Calculated properties

Zr2AuZn (I4/mmm)
functional: r2SCAN meta-GGA
remark: metallic, and in good metals electrons carry most of the heat
electronic thermal conductivity by Wiedemann Franz at 300 K (PBEsol): 30 W/(m K)
bulk over shear modulus: 3.61
longitudinal sound speed: 4.04 km/s
transverse sound speed: 1.82 km/s
mean sound speed: 2.05 km/s
Debye temperature: 228 K
minimum lattice thermal conductivity: 0.60 W/(m K)

rhombohedral PdAg2Sn4 (R-3m, #166)
functional: PET-OMat-S (machine-learned potential)
lowest optical phonon at the zone centre (negative if imaginary): 24.78 cm⁻¹

monoclinic Li4Ba3Sn8 (C2/m, #12), electron carriers
functional: HSE06 + spin-orbit coupling
Seebeck coefficient at 600 K (doping 1e+18 per cm³): -53 μV/K
Seebeck coefficient at 600 K (doping 1e+19 per cm³): -53 μV/K
Seebeck coefficient at 600 K (doping 1e+20 per cm³): -54 μV/K
Seebeck coefficient at 600 K (doping 1e+21 per cm³): -24 μV/K

tetragonal Ca3Sn2N2 (I4/mmm, #139)
functional: r2SCAN meta-GGA
unscreened plasma energy of free electrons: 4.14 eV
least unscreened plasma energy over polarisations: 1.75 eV
lowest plasmon: 12.96 eV
sunlight absorbed by an opaque piece: 49 %
daylight through a 10 nm film: 57 %
width of hyperbolic range: 0.91 eV

cubic LuHO (F-43m, #216)
functional: r2SCAN meta-GGA
net moment: 0.00 μB/atom

Bi4S5Se (C2/m), (010) surface, 4.0 Å film
functional: MS1
surface electron affinity: 4.11 eV

hexagonal Nd3MnGaS7 (P6_3, #173)
functional: r2SCAN meta-GGA
rms displacement along one axis at 0 K (Nd): 0.037 Å
rms displacement along one axis at 0 K (Mn): 0.050 Å
rms displacement along one axis at 0 K (Ga): 0.043 Å
rms displacement along one axis at 0 K (S): 0.051 Å

defect chalcopyrite ZnGa2Te4
functional: r2SCAN and r2SCAN+rVV10
remark: signs depend on the cell's orientation
ions' part of the Pockels coefficient (r41): -0.12 pm/V
ions' part of the Pockels coefficient (r63): -0.02 pm/V
ions' part of the Pockels coefficient (r51): 0.25 pm/V
ions' part of the Pockels coefficient (r13): 0.10 pm/V

cubic K3MnH6 (Fm-3m, #225)
functional: HSE06 hybrid DFT
calculated least direct gap: 2.64 eV

monoclinic Ca2Rh2Zn3 (C2/m, #12)
functional: r2SCAN meta-GGA
plasma frequency: 4.36 eV
rms Fermi velocity: 5.79 ×10⁵ m/s
resistivity times mean free path: 15.5 ×10⁻¹⁶ Ω m²
lowest plasma frequency: 3.48 eV
highest plasma frequency: 5.06 eV
resistivity times mean free path along best axis: 12.6 ×10⁻¹⁶ Ω m²

SiO2 (I-42d)
functional: PBE0
calculated least direct gap: 8.52 eV
density: 2.34 g/cm³
energy above competing phases: 27 meV/atom
measured: SiO2 (P42/mnm): optical gap = 8.75 eV (single crystal, 290 K, optical absorption threshold); SiO2 (amorphous, fused quartz glass): density = 2.2 g/cm³ (293 K)

ilmenite-type ZnSnO3(11-20) slab (R-3, #148)
functional: HSE06, as a correction to r2SCAN+rVV10
surface ionisation energy by HSE06: 8.91 eV
surface electron affinity by HSE06: 5.51 eV

K3CaCd2F9 (P-3m1)
functional: r2SCAN meta-GGA
electron mass (in the ab plane): 0.54 m_e
electron mass (along c): 0.61 m_e

tetragonal MgPd3Al2 (P4/mmm, #123)
functional: r2SCAN meta-GGA
interband ε2 (3 eV): 5.9
interband ε2 (5 eV): 5.1

MgGa2Te2Se2 (C2)
functional: r2SCAN+rVV10 and r2SCAN
hole Frohlich coupling: 0.722
hole polaron binding: 21 meV
hole polaron mass: 0.44 m_e
mean longitudinal polar phonon: 29 meV

LiAgCl2 (I-42d)
functional: HSE06 hybrid DFT
calculated band gap: 4.11 eV

orthorhombic Bi2I4O13 (P2_12_12_1, #19), single point on the r2SCAN geometry
functional: HLE17
calculated least direct gap: 3.59 eV

RbAg2TiF8 (P-1)
functional: r2SCAN meta-GGA
field gradient Vzz (Ti): 1.24 ×10²¹ V/m²
field gradient's asymmetry (Ti): 0.97
quadrupole coupling size (Ti): 7.40 MHz
highest NQR line (Ti): 1.42 MHz

monoclinic RbNa2BeF6 (C2/c, #15)
functional: r2SCAN meta-GGA
calculated least direct gap: 1.71 eV

a-Hf–Si–O (16.7 at.% Hf, 16.7 at.% Si and 66.7 at.% O), In-on-Si substitution
functional: HSE06 hybrid DFT
remark: this method missed its lab check; a learned potential made the glass; often inside a band
standard deviation over sites of the vertical level above valence band (charge -2 to -3): 0.45 eV

monoclinic Ag3Zn8 (C2/m, #12)
functional: r2SCAN meta-GGA
volume: 14.8 Å³/atom

B4NPAs2 (P-4m2)
functional: SCAN
onset of strong absorption (10 per μm): 3.894 eV
reflectance at 589 nm: 25.86 %
refractive index at 589 nm: 3.065
extinction coefficient at 589 nm: 0.114
refractive index at 193 nm: 4.140
extinction coefficient at 193 nm: 2.531

monoclinic InSe (C2/m, #12)
functional: r2SCAN+rVV10
electron mass within layers: 0.20 m_e
electron density of states mass: 0.45 m_e
effective density of conduction states at 300 K: 7.6e+18 per cm³
distance to the next conduction band: 1.54 eV
hole mass: 0.43 m_e
hole mass within layers: 0.32 m_e
measured: InSe (γ, R3m): hole mass = 0.17 m_e (along c, photoluminescence)

tetragonal YCuGa5 (P4/mmm, #123)
functional: r2SCAN meta-GGA
volume: 17.9 Å³/atom

orthorhombic Cu2GeTeSe2(010) slab (Imm2, #44)
functional: r2SCAN+rVV10
surface energy: 0.50 J/m2

monoclinic Na2Si3O7·H2O (P2_1/c, #14)
functional: r2SCAN meta-GGA
electron density of states mass: 0.52 m_e
effective density of conduction states at 300 K: 9.5e+18 per cm³
distance to the next conduction band: 0.84 eV
hole density of states mass: 20 m_e
effective density of valence states at 300 K: 2.3e+21 per cm³
distance to the next valence band: 0.00 eV

Y3TaPd12 (P4/mmm)
functional: r2SCAN meta-GGA
absorption of a small sphere in water (400 to 700 nm): 8.8 μm²/μm³
absorption of a small sphere in water (700 to 1350 nm): 2.6 μm²/μm³

AgCO2 (P21/c)
functional: r2SCAN meta-GGA
bulk over shear modulus: 2.40
longitudinal sound speed: 3.92 km/s
transverse sound speed: 2.03 km/s
mean sound speed: 2.27 km/s
Debye temperature: 294 K
minimum lattice thermal conductivity: 0.84 W/(m K)

tetragonal Mg4PtCu (I422, #97)
functional: r2SCAN meta-GGA
mean Bader charge (Mg): 1.35 e
mean Bader charge (Pt): -3.56 e
mean Bader charge (Cu): -1.83 e

rhombohedral MgCdO2 (R-3m, #166)
functional: HSE06 hybrid DFT
calculated least direct gap: 3.42 eV
calculated band gap with spin-orbit coupling: 2.93 eV

monoclinic Ta7Nb11Te24 (P2/m, #10)
functional: rev-vdW-DF2
remark: the magnetic order is undecided
largest atomic moment: 0.10 μB
magnetisation: 0.01 T
size of the spin polarisation at Fermi level: 3 %

RhTe/AlGaN2 (0001) interface
functional: r2SCAN meta-GGA
interface energy: 1.57 J/m²